First-principles data

Compound & Space group & measured & Theory & Remark & Result \\
\hline
Mn3NiLi2O8 & #166 & LiNi0.5Mn1.5O4 (P4332): ordered moment 2.8 μB (for Mn, at 5 K, by neutron diffraction, on a powder); LiNi0.5Mn1.5O4 (alloy, spinel): saturation moment per atom 0.469 μB (4.2 K) & r2SCAN+U & - & largest atomic moment 2.65 μB; magnetisation 0.60 T; lead of parallel spins over the best other order -27 meV per magnetic atom \\
Rh2Cr2N & #166 & - & r2SCAN+rVV10 & - & largest atomic moment 1.82 μB; magnetisation 0.00 T; size of the spin polarisation at Fermi level 0.00 %; lead of parallel spins over the best other order -147 meV per magnetic atom \\
C11b Al2Fe & - & - & r²SCAN & - & largest atomic moment 0.91 μB; magnetisation 0.00 T; size of the spin polarisation at Fermi level 0.00 %; lead of parallel spins over the best other order -17.5 meV per magnetic atom \\
Ga4Ti8N & #194 & - & r²SCAN & - & largest atomic moment 0.49 μB; magnetisation 0.00 T; size of the spin polarisation at Fermi level 0.00 %; lead of parallel spins over the best other order -9 meV per magnetic atom \\
Fe4AsTe3 & #215 & - & r²SCAN & - & largest atomic moment 3.23 μB; magnetisation 0.00 T \\
Co2V3Si & #227 & - & r²SCAN & - & largest atomic moment 0.81 μB; magnetisation 0.64 T; size of the spin polarisation at Fermi level 98 %; lead of parallel spins over the best other order 14 meV per magnetic atom \\
VGeSi & #153 & - & r²SCAN & the magnetic order is undecided & largest atomic moment 0.30 μB; magnetisation 0.09 T; size of the spin polarisation at Fermi level 26 %; lead of parallel spins over the best other order 3 meV per magnetic atom \\
WFe2O6 & #41 & - & r2SCAN+U & - & largest atomic moment 3.68 μB; magnetisation 0.00 T; lead of parallel spins over the best other order -178 meV per magnetic atom \\
Ni2La2Se5 & #14 & - & r2SCAN+rVV10 & - & largest atomic moment 1.00 μB; magnetisation 0.00 T; lead of parallel spins over the best other order -87 meV per magnetic atom \\
TiNiF6 & #148 & - & r2SCAN+U+rVV10 & - & largest atomic moment 1.76 μB; magnetisation 0.00 T; lead of parallel spins over the best other order -2 meV per magnetic atom \\
Cu4ZrSc5 & #123 & - & r²SCAN & the magnetic order is undecided & largest atomic moment 0.25 μB; magnetisation 0.00 T; size of the spin polarisation at Fermi level 0.00 %; lead of parallel spins over the best other order -2 meV per magnetic atom \\
V2GaInO6 & #33 & - & HSE & - & largest atomic moment 1.49 μB; magnetisation 0.00 T; lead of parallel spins over the best other order -13 meV per magnetic atom \\
Y6C2N & #12 & - & r2SCAN+rVV10 & - & largest atomic moment 0.04 μB; magnetisation 0.06 T; size of the spin polarisation at Fermi level 5 % \\
MnZnCaN2 & #156 & - & r²SCAN & - & largest atomic moment 3.63 μB; magnetisation 0.00 T; lead of parallel spins over the best other order -300 meV per magnetic atom \\
Cu2LaO4 & #15 & - & r2SCAN+U & the magnetic order is undecided & largest atomic moment 0.63 μB; magnetisation 0.14 T; lead of parallel spins over the best other order 0.9 meV per magnetic atom \\
TaMnO4 & #13 & - & r²SCAN & - & largest atomic moment 3.26 μB; magnetisation 0.00 T; lead of parallel spins over the best other order -1 meV per magnetic atom \\
V2OS3 & #6 & - & r2SCAN+rVV10 & the magnetic order is undecided & largest atomic moment 0.91 μB; magnetisation 0.00 T; size of the spin polarisation at Fermi level 0.00 %; lead of parallel spins over the best other order -2 meV per magnetic atom \\
huntite-type GdCr3B4O12 & - & - & r2SCAN+U & - & largest atomic moment 6.90 μB; magnetisation 0.95 T; lead of parallel spins over the best other order 2 meV per magnetic atom \\
Mn2FeSi & F-43m & - & r²SCAN & - & largest atomic moment 2.96 μB; magnetisation 0.52 T; size of the spin polarisation at Fermi level 100 % \\
Mn3Cu7SrLiGe4Se16 & #1 & - & r²SCAN & the magnetic order is undecided & largest atomic moment 4.30 μB; magnetisation 0.00 T; lead of parallel spins over the best other order -6 meV per magnetic atom \\
MnMg6O8 & #225 & - & r2SCAN+U & - & largest atomic moment 2.65 μB; magnetisation 0.00 T; lead of parallel spins over the best other order -2 meV per magnetic atom \\
Co2B & P6222 & Co2B (I4/mcm): ordered moment 0.764 μB (for Co, saturation magnetization), net moment 0.54 μB/atom (at a low temperature, by magnetometry, on a single crystal) & r²SCAN & - & largest atomic moment 1.47 μB; magnetisation 1.23 T; size of the spin polarisation at Fermi level 72 %; lead of parallel spins over the best other order 65 meV per magnetic atom \\
Mn3As2 & #72 & Mn3As2 (C2/m): ordered moment 4.48 μB (for Mn, give or take 0.13, the largest of four Mn sites, at 3 K, by neutron diffraction, on a powder), net moment 0.198 μB/atom (in a field of 10 kOe, at a low temperature, by magnetometry, on a powder) & r²SCAN & - & largest atomic moment 4.01 μB; magnetisation 0.00 T; lead of parallel spins over the best other order -426.7 meV per magnetic atom \\
PbNi2Co15 & #63 & - & r²SCAN & the magnetic order is undecided & largest atomic moment 2.02 μB; magnetisation 1.54 T; size of the spin polarisation at Fermi level 57 %; lead of parallel spins over the best other order 0.0 meV per magnetic atom \\
V3Sr3Sb2O14 & #2 & - & r²SCAN & the magnetic order is undecided & largest atomic moment 0.14 μB; magnetisation 0.04 T \\
Fe2O(O2)2 & Imm2 & - & r2SCAN+U & - & largest atomic moment 3.56 μB; magnetisation 0.00 T; lead of parallel spins over the best other order -249 meV per magnetic atom \\
Mn4SiO10 & #84 & - & r2SCAN+U & - & largest atomic moment 2.50 μB; magnetisation 0.00 T; lead of parallel spins over the best other order -23 meV per magnetic atom \\
Os4Cu3O12 & #12 & - & r2SCAN+U & the magnetic order is undecided & largest atomic moment 1.11 μB; magnetisation 0.00 T \\
Mg3FeInN4 & P-1 & - & r²SCAN & - & largest atomic moment 3.21 μB; magnetisation 0.00 T; lead of parallel spins over the best other order -597.2 meV per magnetic atom \\
MoVO5 & #85 & ordered moment 0.41 μB (for V, 2 K, neutron powder diffraction) & r²SCAN & - & largest atomic moment 0.65 μB; magnetisation 0.00 T; lead of parallel spins over the best other order -15 meV per magnetic atom \\
CoTe & #194 & - & r²SCAN & - & largest atomic moment 1.53 μB; magnetisation 0.00 T; size of the spin polarisation at Fermi level 0.00 %; lead of parallel spins over the best other order -10 meV per magnetic atom \\
Ti2Mn3CdO8 & #17 & - & r2SCAN+U & - & largest atomic moment 4.21 μB; magnetisation 0.00 T; lead of parallel spins over the best other order -28 meV per magnetic atom \\